| crystal | symmetry | system | measured | theory | volume [Å³/atom] |
|---|---|---|---|---|---|
| orthorhombic As₆Ba₃Ir₃NiRu₂ | #22 | +1.2% biaxial strain in the (100) plane | - | HSE06 | 21.5 |
| BiSF | P3m1 | - | - | r2SCAN+rVV10 | 20.0 |
| orthorhombic CuGaNiS₃ | #20 | - | - | r2SCAN | 18.1 |
| tetragonal GeNi₄Si | #99 | - | - | r2SCAN | 11.7 |
| rhombohedral Pb₄Se₃Te₂Zn | #166 | - | - | HSE06 | 29.0 |
| triclinic MnInO₃ (indium manganite) | #2 | - | - | r2SCAN+U | 11.6 |
| Eu2HFCl2 | P21/m | 2 + 2 superlattice | - | SevenNet-0 (machine-learned potential) | 19.4 |
| trigonal Hg₂S₃Se₃Zn₄ | #156 | - | - | SevenNet-0 (machine-learned potential) | 24.2 |
| triclinic C₇H₁₀NO₅P | #2 | - | volume 9.23 Å³/atom (100 K, diffraction) | HSE06+D3(BJ) | 9.1 |
| Hf4InSnN2 | P-6m2 | - | - | HSEsol | 16.3 |
| tetragonal Ba₂In₃MgPt₄ | #115 | - | - | r2SCAN | 24.3 |
| tetragonal AlCuGa₂Sr | #119 | - | - | r2SCAN | 19.7 |
| triclinic Ca₄Ge₇O₂₈SiZr₄ | #1 | - | - | r2SCAN | 13.3 |
| orthorhombic Cu₂ZnSnS₄ (copper zinc tin sulphide) | #40 | - | Cu2ZnSnS4 (I-4): volume 20.02 Å³/atom (293 K, diffraction) | PBEsol+D3(BJ) | 19.0 |
| hexagonal Cu₆InPt | #187 | at 7.5 GPa | - | PBEsol | 12.4 |
| tetragonal AgAlCd₂Te₄ | #121 | -1.5% biaxial strain in the (001) plane | - | r2SCAN | 32.6 |